altaite (PbTe): theory against experiment

### Density
| source | value | notes |
|---|---|---|
| HSE06+D3 | 8.52 g/cm³ | calculated |
| DFT (PBEsol) | 8.318 g/cm³ | calculated |
| DFT (PBE) | 7.851 g/cm³ | calculated |
| rev-vdW-DF2 | 8.03 g/cm³ | calculated |
| r²SCAN+rVV10 | 8.13 g/cm³ | calculated |
| vdW-DF-cx | 8.23 g/cm³ | calculated |
| DFT-LDA | 8.524 g/cm³ | calculated |
| HSEsol | 8.32 g/cm³ | calculated |
| DFT (r2SCAN) | 7.965 g/cm³ | calculated |
| hybrid DFT (HSE06) | 8.032 g/cm³ | calculated |
| LAK | 7.35 g/cm³ | calculated |
| optB86b-vdW | 8.08 g/cm³ | calculated |
| rVV10 | 7.746 g/cm³ | calculated |
| measured | 8.16 g/cm³ | altaite, 293 K |
| measured | 8.15 g/cm³ | altaite, natural mineral |
| measured | 8.2 g/cm³ | altaite |

### Shear modulus
| source | value | notes |
|---|---|---|
| DFT (r2SCAN) | 26.3 GPa | calculated |
| hybrid DFT (HSE06) | 26.9 GPa | calculated |
| DFT (PBE) | 24.09 GPa | calculated |
| DFT-LDA | 29.86 GPa | calculated |
| r²SCAN+D3 | 27.5 GPa | calculated |
| r²SCAN0 | 27.7 GPa | calculated |
| PBE0 | 26.9 GPa | calculated |
| optB88-vdW | 24.29 GPa | calculated |
| r²SCAN+rVV10 | 27.6 GPa | calculated |
| GFN1-xTB (tight binding) | 49.6 GPa | calculated |
| PET-OMat-S (machine-learned potential) | 17.68 GPa | calculated |
| DFT (PBEsol) | 27.32 GPa | calculated |
| AM05 | 26.4 GPa | calculated |
| BLYP | 21.1 GPa | calculated |
| measured | 23.1 GPa | - |

### TO phonon
| source | value | notes |
|---|---|---|
| PET-MAD, harmonic, on a structure that the potential relaxed and DFT didn't | 35.3 cm⁻¹ | calculated |
| DFT-LDA | 47 cm⁻¹ | calculated |
| revPBE+D3 | 53.9 cm⁻¹ | calculated |
| DFT (PBE) | 24.3 cm⁻¹ | calculated |
| DFT (PBEsol) | 44.6 cm⁻¹ | calculated |
| AM05 | 35.7 cm⁻¹ | calculated |
| revTPSS | 43.5 cm⁻¹ | calculated |
| vdW-DF-cx | 46.5 cm⁻¹ | calculated |
| rev-vdW-DF2 | 38.3 cm⁻¹ | calculated |
| HSEsol | 27.7 cm⁻¹ | calculated |
| PET-OMAD, harmonic, on a structure that the potential relaxed and DFT didn't | 43.4 cm⁻¹ | calculated |
| r²SCAN+rVV10 | 34.7 cm⁻¹ | calculated |
| MS2 | 42.5 cm⁻¹ | calculated |
| rVV10 | 30.6 cm⁻¹ | calculated |
| measured | 32 cm⁻¹ | - |

### Thermal expansion at 300 K
| source | value | notes |
|---|---|---|
| r²SCAN, quasi-harmonic to first order | 25 10⁻⁶/K | calculated |
| DFT-LDA | 16.43 10⁻⁶/K | calculated |
| DFT (PBEsol) | 18.51 10⁻⁶/K | calculated |
| PET-OMAD-S (machine-learned potential) | 25.21 10⁻⁶/K | calculated |
| DFT (PBE) | 25.25 10⁻⁶/K | calculated |
| r²SCAN+rVV10 | 20 10⁻⁶/K | calculated |
| measured | 19.8 10⁻⁶/K | 300 K |
| measured | 20.4 10⁻⁶/K | 303 K |
| measured | 20 10⁻⁶/K | rock-salt, 300 K |
| measured | 19.6 10⁻⁶/K | powder, 300 K, smoothed fit to measured a(T), Rietveld refinement |

### Highest zone-center phonon (calculated without LO-TO splitting)
| source | value | notes |
|---|---|---|
| HSEsol | 27.7 cm⁻¹ | calculated |
| DFT (PBEsol) | 44.77 cm⁻¹ | calculated |
| DFT (PBE) | 26.69 cm⁻¹ | calculated |
| MACE-MPA-0 (machine-learned potential) | 33.44 cm⁻¹ | calculated |
| AM05 | 35.58 cm⁻¹ | calculated |
| DFT-LDA | 47.81 cm⁻¹ | calculated |
| hybrid DFT (HSE06) | 20.95 cm⁻¹ | calculated |
| optB88-vdW | 31.7 cm⁻¹ | calculated |
| HSE06+D3 | 45.8 cm⁻¹ | calculated |
| vdW-DF-cx | 46.5 cm⁻¹ | calculated |
| OFR2 | 38.9 cm⁻¹ | calculated |
| PET-OMAD-S (machine-learned potential) | 42.31 cm⁻¹ | calculated |
| DFT (r2SCAN) | 19.56 cm⁻¹ | calculated |
| revTPSS | 45.69 cm⁻¹ | calculated |
| measured | 31.7 cm⁻¹ | a transverse optical mode, at 300 K |

### Heat capacity at 300 K
| source | value | notes |
|---|---|---|
| r²SCAN, quasi-harmonic to first order, at constant pressure, with the electrons' part, if any | 52.4 J/(K mol PbTe) | calculated |
| PET-OMAD-S (machine-learned potential) | 52.2 J/(K mol PbTe) | calculated |
| DFT (PBE) | 52.38 J/(K mol PbTe) | calculated |
| DFT (PBEsol) | 51.06 J/(K mol PbTe) | calculated |
| DFT-LDA | 50.76 J/(K mol PbTe) | calculated |
| r²SCAN+rVV10 | 51.4 J/(K mol PbTe) | calculated |
| measured | 50.7 J/(mol K) | heat capacity, NaCl type, 300 K |
| measured | 50.6 J/(mol K) | heat capacity, single crystal |
| measured | 50.5 J/(mol K) | heat capacity, 298 K |

### Volume
| source | value | notes |
|---|---|---|
| hybrid DFT (HSE06) | 34.61 Å³/atom | calculated |
| DFT (PBEsol) | 33.42 Å³/atom | calculated |
| revPBE+D3 | 33.39 Å³/atom | calculated |
| B3LYP | 37.04 Å³/atom | calculated |
| r²SCAN+SOC | 34.74 Å³/atom | calculated |
| DFT (r2SCAN) | 34.87 Å³/atom | calculated |
| PBE0 | 34.57 Å³/atom | calculated |
| CHGNet 0.3.0 (machine-learned potential) | 35.52 Å³/atom | calculated |
| r²SCAN-L | 35.23 Å³/atom | calculated |
| DFT (PBE) | 35.41 Å³/atom | calculated |
| TPSS | 34.87 Å³/atom | calculated |
| vdW-DF2 | 39.2 Å³/atom | calculated |
| PET-OMat-S (machine-learned potential) | 35.49 Å³/atom | calculated |
| DFT-LDA | 32.26 Å³/atom | calculated |
| measured | 33.36 Å³/atom | 120 K, diffraction |

### Debye temperature
| source | value | notes |
|---|---|---|
| r²SCAN+D3 | 178 K | calculated |
| rSCAN | 183.8 K | calculated |
| HSE06+D3 | 195 K | calculated |
| DFT-LDA | 193.1 K | calculated |
| SCAN | 176 K | calculated |
| BLYP | 163 K | calculated |
| DFT (PBEsol) | 185.9 K | calculated |
| DFT (PBE) | 176.2 K | calculated |
| optB86b-vdW | 171 K | calculated |
| DFT (r2SCAN) | 183.6 K | calculated |
| PET-OMAD-S (machine-learned potential) | 159 K | calculated |
| hybrid DFT (HSE06) | 185 K | calculated |
| OFR2 | 176 K | calculated |
| PBE0 | 185 K | calculated |
| measured | 127 K | NaCl type, 298 K, diffraction, X-ray Debye-Waller factors |
| measured | 136 K | from elastic constants, ultrasonic wave velocity |
| measured | 130 K | rock salt, 300 K |
| measured | 125 K | cubic, single crystal |

### Cohesive energy
| source | value | notes |
|---|---|---|
| the RPA on formation and cohesion (on r²SCAN's orbitals) | 3.07 eV/atom | calculated |
| AFQMC on cohesion (with the RPA's size correction) | 3.26 eV/atom | calculated |
| r²SCAN+rVV10 | 3.29 eV/atom | calculated |
| DFT (r2SCAN) | 3.05 eV/atom | calculated |
| diffusion Monte Carlo on cohesion (with LDA's fixed nodes) | 3.25 eV/atom | calculated |
| AFQMC | 3.258 eV/atom | calculated |
| DFT (PBE) | 3.09 eV/atom | calculated |
| measured | 465 kJ/mol, or 2.41 eV per atom | heats of formation |

### Electron mobility at 300 K
| source | value | notes |
|---|---|---|
| AMSET without the carriers' screening of phonons (r²SCAN's bands fitted to HSE06's, with spin-orbit coupling) | 1456 cm²/(V s) | calculated |
| measured | 1620 cm²/(V s) | fcc, 300 K |
| measured | 1600 cm²/(V s) | halite, 298 K |